Computed values

When zinc-blende CdS ((001) in-plane biaxial strain of -1.2%) is calculated with Stillinger-Weber (force field), the volume is 24.4 Å³ per atom. In experiments on unstrained CdS (F-43m), the volume is 24.81 Å³/atom (diffraction). When BaSrTiRuO$_{6}$ (space group P4/mmm) (periodic 2/2 multilayer) is calculated with SevenNet-0 (machine-learned potential), the formation energy is -2.47 eV per atom.